Task: estimate the r2SCAN result for tetragonal Pr6YGa (space group P4/mmm) (remark: 4f moments left out).
Answer: maximum local magnetic moment 0.16 Bohr magnetons, magnetisation μ0M 0.00 T, abs((N_↑ − N_↓)/(N_↑ + N_↓)) at EF 0.00 % and min(E_non-FM) − EFM -37 meV per magnetic atom

Task: estimate the r2SCAN result for orthorhombic TiO2 (titanium dioxide) (space group Pna2_1) (+2% strain applied along the [010] axis).
Answer: softest optical mode frequency at q = 0 (negative if unstable) 27.15 1/cm, mean high-frequency relative permittivity 2.989 and static refractive index n(0) averaged over directions 1.729
Measurements on unstrained TiO2 (anatase, I41/amd) find a refractive index of 2.55 (visible). Measurements on unstrained TiO2 (rutile, P42/mnm) find an electronic permittivity of 7.37 (weighted mean over directions).

Q: What does PBEsol give for Hg3BiClI2 (space group Pm) (remark: doubtful)?
A: The softest optical mode frequency at q = 0 (negative if unstable) is -34.13 1/cm.

Q: What does HSE06 give for rhombohedral LaFeO3 (space group R-3c)?
A: The optical permittivity ε_opt is 5.26, the refractive index (RI) is 2.29, the optical anisotropy Δn is 0.067, the reflectance in the transparent region below the gap is 0.154 and the electronic contribution to the polarizability is 8.52 Å³ per formula unit.

Task: estimate the r2SCAN+rVV10 and r2SCAN result for Tl2HgSiSe4 (space group I-42m) (remark: signs depend on the cell's orientation).
Answer: piezoelectric polarisation per unit strain, e14 0.49 C/m² and piezoelectric polarisation per unit strain, e36 0.42 C/m²

Task: estimate the r2SCAN+U result for Co5(HPO4)2(PO4)2·4H2O (space group C2/c).
Answer: computed band gap Eg 3.69 eV

Q: What does r2SCAN+U give for trigonal AgCoInF6 (space group P-31c)?
A: The VB effective density of states at 300 K is 1.3e+21 cm^-3, the energy offset ΔE to the next same-spin valence band is 0.00 eV and the absolute VBM↑–VBM↓ separation is 0.02 eV.

Task: estimate the r2SCAN result for t-hafnium oxide.
Answer: shear modulus G 63.7 GPa, elastic modulus 173 GPa, Poisson's ratio (μ) 0.36, density ρ 10.5 g/cc, bulk modulus 194 GPa and AU 7.9
Experiment gives HfO2 (P21/c) a shear modulus of 109.2 GPa (powder, sonic resonance at room temperature) and a Young's modulus of 283.6 GPa (powder, sonic resonance at room temperature). Experiment gives HfO2 (PbCl2 type, Pnma) a bulk modulus of 340 GPa. Experiment gives HfO2 (phase not stated) a Poisson's ratio of 0.25 (bulk value). Experiment gives HfO2 (tetragonal, P42/nmc) a density of 10010 kg/m³.

Task: estimate the r2SCAN+rVV10 result for KNa2Sb (space group Fm-3m).
Answer: one-dimensional r.m.s. amplitude of vibration of potassium atoms at 0 K 0.070 Å, one-dimensional r.m.s. amplitude of vibration of sodium atoms at 0 K 0.077 Å and one-dimensional r.m.s. amplitude of vibration of antimony atoms at 0 K 0.044 Å

Q: What does r2SCAN+rVV10 give for Nb3SeI6Cl (space group P3m1)?
A: The mean Bader charge on niobium atoms is 1.35 e, the mean Bader charge on selenium atoms is -0.76 e, the mean Bader charge on iodine atoms is -0.43 e and the mean Bader charge on chlorine atoms is -0.71 e.

Q: What does r2SCAN+rVV10 give for orthorhombic SrIn2Se4 (space group Cccm) (remark: without LO-TO splitting)?
A: The highest phonon wavenumber at q = 0 (without LO–TO splitting) is 251 1/cm.

Q: What does r2SCAN give for rhombohedral LiPaCSe (space group R-3m)?
A: The energy above the convex hull is 7 meV/atom, the energy of cohesion is 5.66 eV atom⁻¹, the density ρ is 7.56 g/cc and the formation energy with SOC is -1.147 eV atom⁻¹.

Q: What does PBEsol+SOC give for trigonal CoCu (space group P-3m1) (pressurized to 10 GPa)?
A: The electronic DOS in a window of about ±0.2 eV centered on the Fermi energy is 0.750 states/eV per atom, the highest spin magnetic moment among all atomic sites is 1.607 Bohr magnetons and the maximum absolute local orbital moment is 0.070 Bohr magnetons.

Task: estimate the HSE06 result for the tetragonal Sr4BiTe2Br(100) surface (space group I4/mmm) (d_slab = 6.6 Å).
Answer: computed minimum direct energy gap 2.005 eV

Q: What does r2SCAN+rVV10 give for a Pnma NiSi (111)/R-3m KSmS2 (10-14) junction (remark: this method failed a lab check: work of separation)?
A: The work of separation W_sep is 1.20 J/m^2.

Task: estimate the r2SCAN result for tetragonal TiNiPdCu (space group I-4m2).
Answer: optical reflectivity R at 450 nm 56 %, optical reflectivity R at 550 nm 57 %, optical reflectivity R at 633 nm 57 % and optical reflectivity R at 650 nm 58 %

Task: estimate the HSE06 result for AgCmSe2 (space group P-421m).
Answer: computed minimum vertical gap between the valence and conduction bands 1.85 eV and computed band gap with SOC 1.85 eV

Task: estimate the r2SCAN+rVV10 result for SbBr3 (space group Pnma).
Answer: energy above the convex hull 6 meV/atom, energy of cohesion 2.47 eV atom⁻¹, density ρ 4.52 g/cc and formation energy with SOC -0.656 eV atom⁻¹
Measurements on SbBr3 (phase not stated) find a cohesive energy of 2.25 eV per atom (heats of formation), a density of 4.35 g/cm³ (298 K) and a formation enthalpy of -259 kJ/mol (298 K).

Task: estimate the r2SCAN with HSE06 band edges result for Fe on Zn's site in Sr2ZnS3 (space group Pnma).
Answer: no. of unpaired electrons for defect charge +1 5, no. of unpaired electrons for defect charge 0 4 and no. of unpaired electrons for defect charge -1 3

Q: What does r2SCAN give for tetragonal Y4CuAg3 (space group P4/mmm)?
A: The bulk elastic modulus is 73 GPa.

Task: estimate the optB88-vdW result for monoclinic RbTaSI4 (space group C2).
Answer: E_form -1.33 eV atom⁻¹

Task: estimate the vdW-DF-C09 result for tetragonal BaMg2AgGe (space group I4mm).
Answer: computed band gap Eg 0.00 eV

Task: estimate the r2SCAN result for hexagonal Ca3MnAl3Si2 (space group P-62m).
Answer: orbital-resolved DOS at EF for Ca 3d (eV⁻¹ per Ca atom) 0.18, orbital-resolved DOS at EF for Mn 3d (eV⁻¹ per Mn atom) 0.61, orbital-resolved DOS at EF for Al 3p (eV⁻¹ per Al atom) 0.17 and orbital-resolved DOS at EF for Si 3p (eV⁻¹ per Si atom) 0.32

Q: What does HSE06 give for tetragonal Fe3Rh4Ge (space group P4/mmm) (pressurized to 8 GPa)?
A: The computed band gap Eg is 0.00 eV.